Computed values

With r²SCAN+rVV10 with HSE06 band edges, we obtain for CaIn2P2(0001) covered by CaMg2Bi2(0001) an Ec(CaMg2Bi2) - Ec(CaIn2P2) of -0.26 eV.
Calculations on TiCu3 (Pmmn) with r²SCAN yield an imaginary part of the dielectric constant due to interband transitions at 3 eV of 13 and an imaginary part of the dielectric constant due to interband transitions at 5 eV of 8.0.
Calculations on SrMnIn3 (Pm-3m) (+2% uniaxial strain along [001]) with PBEsol+DMFT yield a largest persistent d-electron local moment in the paramagnet of 3.464 μ_B and a largest equal-time local magnetic moment of any d shell of 3.676 μ_B.
Calculations on Au4CuNi (C2/m) with r²SCAN yield a main component Vzz of the EFG tensor at Ni of -4.95 ×10²¹ V/m², a Ni quadrupolar asymmetry parameter ηQ of 0.10, an unsigned quadrupole coupling constant (QCC) of Ni of 19.4 MHz, a highest ν_NQR(Ni) of 9.71 MHz, a main component Vzz of the EFG tensor at Cu of -2.00 ×10²¹ V/m² and a Cu quadrupolar asymmetry parameter ηQ of 0.43.
Calculations on CaTa6C3S6 (C2/m) with r²SCAN yield a main component Vzz of the EFG tensor at Ca of -2.63 ×10²¹ V/m², a Ca quadrupolar asymmetry parameter ηQ of 0.00, an unsigned quadrupole coupling constant (QCC) of Ca of 2.60 MHz and a highest ν_NQR(Ca) of 0.557 MHz.
Calculations on V on Sb's site in kermesite (Sb2OS2) (P-1) (site 2i at 0.04 0.67 0.13) with r²SCAN+rVV10 with HSE06 band edges (remark: further charges may be stable) yield a number of unpaired electrons in the +2 charge state of 0.00 and a number of unpaired electrons in the 0 charge state of 2.
With r²SCAN, we obtain for Al7Cr4Nb (P4/mmm) a bulk modulus of 116 GPa.
Calculations on CuSb2Xe2F16 (P2_1/c) with r²SCAN+rVV10 yield a net magnetic moment μ of 0.05 Bohr magnetons per atom.
With r²SCAN+U+rVV10, we obtain for CrNa3K3Br8 (C2/m) a net magnetic moment μ of 0.27 Bohr magnetons per atom.
Calculations on MnYbSi (Pnma) with r²SCAN yield an elastic stiffness C44 of 72.0 GPa, an elastic stiffness C55 of 47.9 GPa and an elastic stiffness C66 of 63.8 GPa.
Calculations on Al2CuNi3Ti2 (P3m1) with r²SCAN yield a formation energy from the elements of -0.51 eV per atom.
Calculations on CuAg2FrTe2 (C2/m) with DD-RSH-CAM yield a computed VBM–CBM gap of 3.57 eV.
Calculations on tetragonal TlInSe2 (I4/mcm) with r²SCAN yield an atomic volume of 28.9 Å3/atom. In experiments on TlInSe2 (I4/mcm), the volume is 27.90 Å³/atom (diffraction).
With r²SCAN, we obtain for Ir4Ca3Ge4 (I-43m) an atomic volume of 19.8 Å3/atom.
With r²SCAN, we obtain for Sn3Zn5Ba2 (Ibam) a main component Vzz of the EFG tensor at Ba of 3.86 ×10²¹ V/m², a Ba quadrupolar asymmetry parameter ηQ of 0.06, an unsigned quadrupole coupling constant (QCC) of Ba of 22.0 MHz and a highest ν_NQR(Ba) of 11.0 MHz.
With PBEsol, we obtain for In3AgLa2(11-20) (P3m1) (thickness t = 4.9 Å) a surface formation energy of 1.06 J m-2.
Calculations on GeNbTe6 (C2/m) with r²SCAN+rVV10 yield an average volume of germanium atoms by Bader partitioning of 18.5 Å³, an average volume of niobium atoms by Bader partitioning of 14.9 Å³ and an average volume of tellurium atoms by Bader partitioning of 33.4 Å³.
Calculations on the S 2p3/2 core level of BaFe2S3 (Pm) with HSE06 yield a binding energy EB (E_VBM = 0) of 160.54 eV.
With PBEsol+DMFT, we obtain for HfTiNbSn (P4mm) a largest persistent d-electron local moment in the paramagnet of 0.115 μ_B, a largest equal-time local magnetic moment of any d shell of 1.730 μ_B and a quasiparticle mass renormalization of 1.106.
Calculations on Al2ZnTe4 (P-42m) with r²SCAN and r²SCAN+rVV10 yield a wavenumber of the highest-lying longitudinal polar phonon of 374 1/cm.
Calculations on Np2CrK2S6 (C2/m) with r²SCAN+rVV10 yield a main component Vzz of the EFG tensor at K of -2.28 ×10²¹ V/m², a K quadrupolar asymmetry parameter ηQ of 0.17, an unsigned quadrupole coupling constant (QCC) of K of 3.33 MHz, a highest ν_NQR(K) of 1.67 MHz, a main component Vzz of the EFG tensor at Cr of -1.02 ×10²¹ V/m² and a Cr quadrupolar asymmetry parameter ηQ of 0.63.
With HSE06, we obtain for InCa2NaCl8 (P2/m) a computed VBM–CBM gap of 4.76 eV.
With r²SCAN+rVV10, we obtain for Pd2Na2Sb(010) (Cmce) a work function of 2.69 eV.
Calculations on Cu2SiSe3 (Cmc2_1) (calculated at 300 K) with r²SCAN yield a frequency at which the normalised accumulated lattice thermal conductivity for 100 nm crystallites reaches 50% of 41 1/cm and a frequency at which the normalised accumulated lattice thermal conductivity for 100 nm crystallites reaches 90% of 101 1/cm.
Calculations on La-site Mg in LaPS4 (I4_1/acd) (8a site (0, 0.25, 0.38), most favorable growth conditions for the defect) with r²SCAN+rVV10 with HSE06 band edges yield a defect formation energy ΔHD,q (q = +1, EF = EV) of 1.11 eV, a defect formation energy ΔHD,q (q = 0, EF = EV) of 1.48 eV and a defect formation energy ΔHD,q (q = -1, EF = EV) of 2.49 eV.
Calculations on CdTe with HSE06 yield a highest Γ-point phonon frequency without LO–TO splitting (HSE06) of 135 1/cm, an IR intensity of the strongest mode (HSE06) of 248 km/mol per formula unit, a volume-normalised total infrared band strength at the HSE06 level of 3.49 km/mol per Å³, a strongest IR line intensity normalized to the sum of all IR intensities, calculated with HSE06 of 100 % and a position of the strongest IR peak (HSE06) of 135 1/cm. When it is measured, the highest zone-centre phonon is 141 cm⁻¹ (Raman scattering).
Calculations on AmFe2BaO5 (P4/mmm) with r²SCAN+U yield a DOS at EF with SOC of 0.10 per eV per atom.
Calculations on Ni4TmP2 (P4_2/mnm) with r²SCAN yield a temperature coefficient of resistivity at 300 K of 0.38 % per K, an electrical resistivity at 77 K of 5.7 μΩ cm, an electrical resistivity ρ at 300 K of a 8 nm wire oriented along the most favourable of the three axes of 49 μΩ cm, a current-weighted electron mean free path at 300 K of 3.9 nm, a τ_Drude (300 K) of 15 fs and an electronic part of the thermal conductivity at 300 K derived from the electrical resistivity via the W–F law of 16 W/(m K).
Calculations on InAuAg2 (P4/mmm) with r²SCAN yield a resistivity ρ at 300 K of 6.6 μΩ cm.
With HSE06, we obtain for ZnAg2Sc(110) (P4mm) (thickness t = 4.7 Å) a work function of 3.81 eV.
Calculations on LaAgK2Br6 (P2_1/c) with r²SCAN+rVV10 yield a mean atoms-in-molecules (AIM) charge on K of 0.85 e, a mean atoms-in-molecules (AIM) charge on Ag of 0.56 e, a mean atoms-in-molecules (AIM) charge on La of 1.99 e and a mean atoms-in-molecules (AIM) charge on Br of -0.71 e.
With r²SCAN, we obtain for Y2La2Ca (R-3m) a formation energy from the elements of 0.03 eV per atom.